DFT results

Within PBEsol+DMFT, PtCo2Pd (P4mm) is found to have an electronic heat capacity coefficient γ of 98.52 mJ/(mol K²).
Within r2SCAN with the coupling to phonons, rocksalt ScS (Fm-3m, cubic) is found to have a Sommerfeld coefficient γ in r2SCAN, with any correction for spin-orbit coupling of 4.56 mJ/(mol K²). Experiment gives it a Sommerfeld coefficient of 5.16 mJ/(mol K²) (below 9 K, from the specific heat, on a polycrystal).
Within r2SCAN+rVV10, Cl3 I3 Ru2 (Pm, monoclinic) is found to have an energy above hull of 17 meV/atom, a cohesive energy of 3.18 eV/atom, a states at Fermi level of 0.19 per eV per atom, an unenhanced Sommerfeld coefficient of 3.60 mJ/(mol K²), a density of 5.08 g/cm³ and a formation energy with spin-orbit coupling of -0.466 eV/atom.
Cu3 Ni12 Zn1 (P4/mmm, tetragonal) was studied in r2SCAN, where its energy above hull equals 46 meV/atom, its cohesive energy equals 4.30 eV/atom, its states at Fermi level equals 0.76 per eV per atom, its unenhanced Sommerfeld coefficient equals 28.8 mJ/(mol K²) and its density equals 9.25 g/cm³.
Pt2 Sn3 Sr3 (C2/m, monoclinic) was studied in r2SCAN, where its energy above hull equals 80 meV/atom, its cohesive energy equals 4.14 eV/atom, its states at Fermi level equals 0.49 per eV per atom, its unenhanced Sommerfeld coefficient equals 9.20 mJ/(mol K²), its density equals 7.39 g/cm³ and its formation energy with spin-orbit coupling equals -0.802 eV/atom.
Within PBEsol+DMFT, Co1 Fe2 Mn1 (P-6m2, hexagonal) is found to have an electronic heat capacity coefficient γ of 21.944 mJ/(mol K²).
Within r2SCAN, harmonic, MgTi4N5 (Immm) (element: N) is found to have a ratio of the lowest phonon gap's upper edge to its lower (1 if there is no gap) by r2SCAN of 1.04, a zero-point energy by r2SCAN of 75.2 meV per atom, a vibrational entropy at 298 K by r2SCAN of 145 J/(mol K), a mean frequency of N's vibrations by r2SCAN of 530 cm⁻¹, a mean force constant of N by r2SCAN of 237 N/m and a root-mean-square displacement of N along one axis at 0 K by r2SCAN of 0.0489 Å.
Si1 Sn1 Y2 (P2₁/m, monoclinic) was studied in r2SCAN, where its energy above hull equals 44 meV/atom, its cohesive energy equals 4.87 eV/atom, its states at Fermi level equals 0.46 per eV per atom, its unenhanced Sommerfeld coefficient equals 4.36 mJ/(mol K²), its density equals 5.46 g/cm³ and its formation energy with spin-orbit coupling equals -0.834 eV/atom.